Q: What does hybrid DFT (HSE06) give for LiTc2Br8 in P1?
A: The theoretical band gap is 1.2 eV.

Task: estimate the hybrid DFT (HSE06) result for Zn3FeSe4 in Pmm2.
Answer: theoretical band gap 2.5 eV

Q: What does hybrid DFT (HSE06) give for NaMgSiF7 in Imma?
A: The theoretical band gap is 9.8 eV.

Q: What does r2SCAN+SOC give for HT-TiPtGe in Pnma?
A: The theoretical band gap is 0.0 eV.

Task: estimate the LDA (VWN) result for HfPtSSe3 in P3m1 (ε_biax = +4.5% in the (0001) plane).
Answer: theoretical band gap 0.3 eV

Q: What does WC+SOC give for Ti2NbSn in Fm-3m?
A: The theoretical band gap is 0.0 eV.

Q: What does DFT (PBEsol) give for VPtB3 in Cmcm?
A: The theoretical band gap is 0.0 eV.

Q: What does hybrid DFT (HSE06) give for SrMnAs in P4/nmm (pressure: 4.5 GPa) (remark: doubtful: it relaxed to a cell whose proportions differ from the given one's by over 8%)?
A: The theoretical band gap is 0.0 eV.

Q: What does WC give for NbRh7 in Fm-3m?
A: The theoretical band gap is 0.0 eV.

Q: What does DFT (r2SCAN) give for Sr2Sn3O8 in P63mc?
A: The theoretical band gap is 2.6 eV.

Q: What does DFT (r2SCAN) give for KReF8 in P4/nmm?
A: The theoretical band gap is 2.2 eV.

Q: What does DFT (r2SCAN) give for La2Zr2O7 (lanthanum zirconate) in Fd-3m (ε_biax = +2% in the (001) plane)?
A: The theoretical band gap is 4.4 eV.

Q: What does evGW@r2SCAN give for ZrMoWO8 in Cm (pressure: 3 GPa)?
A: The theoretical band gap is 5.5 eV.

Q: What does r2SCAN+rVV10 give for LaSn2Te4 in Cmcm?
A: The theoretical band gap is 0.0 eV.

Q: What does hybrid DFT (HSE06) give for PbRhTeO6 in P-31c?
A: The theoretical band gap is 1.3 eV.

Q: What does r2SCAN+U give for Sr2AlUO6 in Fm-3m?
A: The theoretical band gap is 3.0 eV.

Task: estimate the hybrid DFT (HSE06) result for AgHBr3 in P-1.
Answer: theoretical band gap 2.3 eV

Task: estimate the hybrid DFT (HSE06) result for Mg3Y3CuSi2 in P-62m.
Answer: theoretical band gap 0.0 eV

Task: estimate the DFT (r2SCAN) result for Nb4SnC2P in P-6m2.
Answer: theoretical band gap 0.0 eV

Task: estimate the DFT (PBE) result for NaYTe4O10 in P4_2/nbc.
Answer: theoretical band gap 3.1 eV

Q: What does hybrid DFT (HSE06) give for CuP2 (copper diphosphide) in P2_1/c?
A: The theoretical band gap is 1.5 eV.
In the lab, it shows a band gap of 1.51 eV (optical absorption edge at room temperature).

Q: What does hybrid DFT (HSE06) give for YAuSe2 in Pc?
A: The theoretical band gap is 1.1 eV.

Task: estimate the r2SCAN+rVV10 result for C7H8O2S in P2_1/c.
Answer: theoretical band gap 4.4 eV

Task: estimate the PBEsol0 result for CdMoF6 in R-3 (+1.6% biaxial strain in the (0001) plane, other dimensions held).
Answer: theoretical band gap 3.0 eV